Simulation summary

- WB4 in Immm: DFT-PBEsol atomic volume 8.5 A^3/atom; vs measured: WB4 (P63/mmc): volume = 7.42 Å³/atom (diffraction)
- TiP-type HfAs in No. 194: DFT (r2SCAN) elastic tensor component C11 194 GPa, elastic tensor component C12 96.1 GPa, elastic tensor component C13 105 GPa, elastic tensor component C33 224 GPa, elastic tensor component C44 123 GPa
- CrTaNbO6 in P42nm: hybrid DFT (HSE06) computed VBM–CBM gap 1.26 eV
- YbZn2(PO4)2 in No. 2: DFT (r2SCAN) net magnetization 0.01 Bohr magnetons per atom
- Zr2AgCu in No. 99: MS-PBEl DOS within ~0.2 eV of E_F 0.571 states/eV per atom, mean Fermi velocity ⟨v_F⟩ 4.850 10⁵ m/s
- ordered Mg0.5Zn1.5Hf in No. 123, (1 0 1) slab, HfZn-terminated, with MgZn beneath: DFT (r2SCAN) work function φ 3.80 eV
- PdZrF6 in No. 163: DFT (r2SCAN) pressure derivative of the band gap -8.3 meV/GPa, computed slope of E_g versus the natural logarithm of volume 0.26 eV, computed V(∂E_g^dir/∂V) 0.26 eV, slope of ln(magnetic moment) vs. ln(volume) -0.02, bulk modulus under hydrostatic loading 30.9 GPa
- NbNi2Si2 in I4/mmm: DFT-PBEsol B_0 209 GPa